First-principles data

Task: estimate the r2SCAN result for Ag2HoGdO4 (P-3m1).
Answer: enthalpy of formation -2.45 eV atom⁻¹

Task: estimate the r²SCAN+rVV10 shifted to the HSE06 gap result for Rb3TlPa2Se6 (C2/m).
Answer: calculated energy difference ΔE (absorption onset minus band gap) 0.28 eV, photon energy at which the direct absorption coefficient reaches 10 μm⁻¹ 4.04 eV, coefficient of direct absorption for 589 nm light 0.00 per μm and maximum theoretical PV efficiency for a 0.5-micrometer-thick absorber (direct absorption only) 12.3 %

Q: What does r2SCAN give for β-WLa2O6 (P2_12_12_1)?
A: The 2p orbital population per O atom (occupied states) is 4.8 and the centre of gravity of the occupied O 2p states with respect to the top of the valence band is -1.95 eV.

Q: What does r²SCAN+rVV10 give for Mg3Cd5Se16 (R-3)?
A: The density is 5.57 g/cm³, the signed distance to the hull of all other phases (positive above) is 13 meV per atom and the cohesive energy (E_coh) is 2.97 eV atom⁻¹.

Q: What does r2SCAN give for Pt6Ni5Fe (Cmmm)?
A: The Fe magnetic moment is 3.41 μ_B.

Task: estimate the r2SCAN result for Al2PdMn (P4/mmm).
Answer: N(EF) 0.41 per eV per atom

Q: What does r2SCAN give for AlNiTi2 (P4/mmm)?
A: The average QTAIM atomic volume of Ti is 11.4 Å^3, the average QTAIM atomic volume of Ni is 16.7 Å^3 and the average QTAIM atomic volume of Al is 19.3 Å^3.

Task: estimate the r²SCAN+rVV10 result for LaBiTe (Pnma).
Answer: C11 93.3 GPa, C12 45.1 GPa, C13 33.6 GPa, C22 97.9 GPa, C23 33.4 GPa and C33 86.1 GPa

Q: What does r²SCAN+rVV10 give for CdAtBr (P2_1/m)?
A: The absolute value of the nuclear quadrupole coupling constant of bromine is 45.9 MHz and the max. NQR freq. (Br) is 23.8 MHz.

Task: estimate the r²SCAN+rVV10 with HSE06 band edges result for rhombohedral aluminum carbide (0001)/cubic chromium nitride (100).
Answer: valence-band edge of the film above that of the substrate -0.33 eV and conduction-band edge of the film above that of the substrate 0.20 eV

Q: What does r²SCAN+rVV10 give for In2Se3 (indium(III) selenide) (I4_1md) (remark: without LO-TO splitting)?
A: The highest phonon wavenumber at q = 0 (without LO–TO splitting) is 247 1/cm.
When In2Se3 (3-layer polytype, R3m) is measured, the highest zone-centre phonon is 250 cm⁻¹ (295 K, micro-Raman).

Q: What does r2SCAN give for Zn2Ni9V (P4/mmm)?
A: The slope of ln(magnetic moment) vs. ln(volume) is 1.36 and the hydrostatic bulk modulus is 207 GPa.